DFT results

r2SCAN gives Mg2Cr3N5 (space group R-3m) a magnetic moment per atom of 0.00 Bohr magnetons per atom.
HSE06 gives interfacial Sc_Mo in MoSi2(110)/Si(001) (incorporated dose: 1.12x10^14 at/cm2) (remark: another sort of site lies lower; a nearly equal site gives another shift; an idealized interface; the same calculation in r2SCAN failed its lab check) an energy on the Si site in the first atomic layer of MoSi2 relative to the main interface site of -1.39 eV, an energy at the Mo site in the second atomic layer of MoSi2 relative to the main interface site of 0.00 eV and a ΔE (substituting for Mo in bulk MoSi2, relative to the main interface site) of 1.28 eV.
HSE06 predicts that a Se_In center in In2 S1 Se2 (space group I41md, No. 109) has a (+1/0) donor level above the valence band of 0.79 eV, a (+1/0) donor level below the conduction band of 1.56 eV, a (0/−1) acceptor level above the valence band of 1.13 eV, a (0/−1) acceptor level below the conduction band of 1.22 eV, a (−1/−3) transition level above the valence band of 1.90 eV and a (−1/−3) transition level below the conduction band of 0.46 eV.
GFN1-xTB (tight binding) predicts that CuAu-type In0.5Ga0.5P (under uniaxial strain of -1% in the [001] direction) has an average volume per atom of 24.0 A^3/atom.
r2SCAN+rVV10 shifted to the HSE06 gap gives Cs3KCu2Cl6 (space group P-3m1) a direct-transition absorption onset at α = 1 × 10⁴ cm⁻¹ of 4.89 eV, a computed blueshift of the absorption onset from the bandgap of 1.17 eV, a direct-transition absorption onset at α = 10 × 10⁴ cm⁻¹ of 5.62 eV, a direct absorption coefficient at 589 nm of 0.00 per μm and a maximum theoretical PV efficiency for a 0.5-micrometer-thick absorber (direct absorption only) of 0.2 %.
r2SCAN predicts that cubic double perovskite Ba2ScTaO6 has a band gap pressure coefficient of 14.5 meV/GPa, a computed ∂E_g/∂(ln V) of -2.37 eV, a computed dE_g^dir/d ln V of -2.37 eV and a bulk modulus of 163 GPa.
r2SCAN gives Co2 Ni1 W1 (space group I4/mmm, No. 139) a formation enthalpy of 0.10 eV/atom.
Boltzmann equation in PET-MAD, on a structure that the potential relaxed and DFT didn't predicts that Ga3 K1 P4 Sn1 (space group P3m1, No. 156) (temperature: 300) has an average phonon thermal conductivity at room temperature from Boltzmann transport with an ML potential of 10.33 W m⁻¹ K⁻¹, a BTE-calculated κ_latt in the direction of easiest heat flow at room temperature (ML interatomic potential) of 13.91 W m⁻¹ K⁻¹, a Boltzmann-transport lattice thermal conductivity κ_l along the poorest-conducting direction at room temperature from a machine-learned force field of 3.17 W m⁻¹ K⁻¹, a κ_L anisotropy (max/min) at room temperature from the phonon BTE with an ML potential of 4.39, an average lattice thermal conductivity without isotope scattering at room temperature from the Boltzmann transport equation with a machine-learned interatomic potential of 10.92 W m⁻¹ K⁻¹ and a mean frequency-normalised phonon linewidth at room temperature from MLIP-based Boltzmann transport of 0.75 %.
r2SCAN predicts that HfRuAl (space group P-62m) has a Hf 5d partial density of states at the Fermi level per eV per Hf atom of 0.80, a Ru 4d partial density of states at the Fermi level per eV per Ru atom of 0.47 and an Al 3p partial density of states at the Fermi level per eV per Al atom of 0.50.
r2SCAN+rVV10 predicts that BaDyAuSe3 (space group Cmcm) has a compression modulus of 54 GPa.
r2SCAN with HSE06 band edges predicts that a Li_Zn center in Ca1 P2 Sr1 Zn1 (space group Cmc21, No. 36) has a (0/−1) acceptor level above the valence band of 0.02 eV and a (0/−1) acceptor level below the conduction band of 0.98 eV.
G0W0 from PBE predicts that As1 Na1 S2 (space group P21/c, No. 14) (with r2SCAN cell and atomic positions) has a computed band gap of 2.32 eV. Measurements on it find a band gap of 2.23 eV.